Computed values

[r2SCAN+rVV10] VN3S2Br2 (P-1): density-of-states mass of conduction electrons = 11 mₑ, effective density of states in the conduction band at 300 K = 9.4e+20 per cm³, energy separation to the next conduction band = 0.01 eV, hole effective mass = 2.7 mₑ, m*_DOS,h = 4.0 mₑ, N_v at 300 K = 2e+20 per cm³
[r²SCAN] sodium strontium gadolinium fluoride Na2SrGdF8 (I-4m2): average Na Bader charge = 0.91 e, average Sr Bader charge = 1.72 e, average Gd Bader charge = 2.43 e, average F Bader charge = -0.75 e
[r2SCAN+rVV10] C17H17BrO5 (P21): effective mass of electrons along the crystallographic b axis = 5.7 mₑ, [10−1]-direction electron mass = 6.3 mₑ, electron effective mass m_e* at 27° to [101] = 11 mₑ
[PET-MAD-S 1.6 (machine-learned potential)] Ba3STe2 (I4/mmm): lowest zone-center optical phonon frequency (negative if imaginary) = 39.60 cm^-1
[r2SCAN shifted to the HSE06 gap] indium aluminum fluoride In3AlF6 (Fmmm): theoretical onset–gap separation (E_onset − E_gap) = 0.09 eV, threshold energy for direct absorption of 10 per micrometer = 2.09 eV, ideal solar cell efficiency for a 0.5 μm thick absorber with direct absorption only = 24.5 %
[r2SCAN+rVV10] bismuth tin sulfide Bi3SnS6 (Cmc21), (110) surface: WF = 4.32 eV
[r²SCAN] intermetallic Nb3MoRu (Cmcm): volume per atom = 16.6 Å^3/atom
[r²SCAN] intermetallic TiTaMn2 (Fm-3m): electronic density of states at the Fermi level N(E_F) = 0.51 per eV per atom
[HSE06] Cu2HgSiSe3S (Cm), (11-1) surface, half a layer of Hg termination above S, from the bulk band edges: surface EA = 4.33 eV
[r²SCAN] In(SeO3)F (P21/m): bulk modulus of elasticity = 74.5 GPa
[r2SCAN+rVV10] La2FeS4 (P-1): magnetic moment = 0.00 Bohr magnetons per atom
[r²SCAN] intermetallic CaIn2 (P63/mmc), (10-10) surface, half a layer of Ca termination above In: isotropic part of the surface stress tensor (positive for tension) = 1.8 N/m
[r²SCAN] intermetallic PtAuZn4 (C2/m): Pt 5d partial density of states at the Fermi level per eV per Pt atom = 0.17, Au 5d partial density of states at the Fermi level per eV per Au atom = 0.046, Zn 3d partial density of states at the Fermi level per eV per Zn atom = 0.007
[HSE06+D3] Ne (Pm-3n): lowest zone-center optical phonon frequency (negative if imaginary) = -44.14 cm^-1
[r2SCAN with HSE06 band edges] chalcopyrite MgGeP2, germanium vacancy defect (VGe), in the growth that favours it most (remark: further charges may be stable): defect formation energy ΔH_D,q (q = -3, E_F = E_V) = 8.52 eV, defect formation energy ΔH_D,q (q = -4, E_F = E_V) = 10.67 eV
[r2SCAN+U+rVV10] TlPbMnBr5 (C2/c): energy above hull (E_hull) = 86 meV per atom, crystal density = 5.08 g/cc, heat of formation with spin-orbit effects included = -0.978 eV/atom
[PET-OMat-S (machine-learned potential)] hafnium niobium tungsten nitride HfNb2WN2 (P4mm), sulfur replacing nitrogen (SN) (next to 4 Hf, 1 Nb and 1 W), 1 in 8: substitution energy E_sub = 2.31 eV
[r2SCAN+rVV10 with HSE06 band edges] R-3c CaCO3(10-14) on P3221 SiO2(10-10): ΔE_v (film relative to the substrate) = 0.793 eV, ΔE_c (film relative to the substrate) = 0.0616 eV
[BEEF-vdW] chalcopyrite CuAlTe2: volume per atom = 28.7 Å^3/atom
[r2SCAN+rVV10] Cd2Si2AsP3 (P-4): magnetic moment = 0.00 Bohr magnetons per atom
[M06-SX] intermetallic CuSn2 (Fm-3m): volume per atom = 22.1 Å^3/atom
[r²SCAN] lead cadmium mercury selenide Pb2Cd2HgSe5 (Cm): theoretical E_g^dir = 1.325 eV
[r²SCAN] V4SiAs2 (I4/mcm): As 4p-band center vs. E_F (occupied states) = -4.00 eV
[r2SCAN with HSE06 band edges] calcium tin oxide Ca2SnO4 (Imma), interstitial hydrogen atom (H_{i}), in the growth that favours it most (remark: further charges may be stable): defect formation energy ΔH_D,q (q = +1, E_F = E_V) = -1.63 eV, defect formation energy ΔH_D,q (q = -1, E_F = E_V) = 5.17 eV
[HSE06] magnesium scandium oxide MgSc2O4 (Cmce): theoretical band gap = 5.22 eV
[r²SCAN] platinum silicide Pt6Si5 (P21/m): volume per atom = 15.3 Å^3/atom
[r2SCAN and r2SCAN+rVV10] Sn2SeS (P21/m): high-frequency dielectric constant = 13.9, ionic dielectric constant = 15.4, refractive index = 3.72, birefringence Δn = 0.254, below-gap reflectance = 0.332, α_e = 20.1 Å³ per formula unit
[WC] sodium tin arsenide NaSnAs (P63mc): theoretical E_g^dir = 0.419 eV; vs experimental value: smallest direct gap = 0.76 eV (powder, diffuse reflectance)
[r²SCAN] manganese aluminum silicide MnAlSi (I4mm), (110) surface, 10.6 Å film (remark: doubtful): magnetic moment = 0.27 Bohr magnetons per atom
[r2SCAN+rVV10] C12H15ClFN (P21): average N Bader charge = -1.10 e, average Cl Bader charge = -0.75 e, average F Bader charge = -0.69 e
[r²SCAN] barium tantalum oxide BaTa5O8 (P4/m): average Bader volume of Ba = 22.1 Å3, average Bader volume of Ta = 11.9 Å3, average Bader volume of O = 12.3 Å3
[PBEsol+U] zinc-blende ZnTe, +3% shear strain between [001] and [110]: lowest zone-center optical phonon frequency (negative if imaginary) = 179.4 cm^-1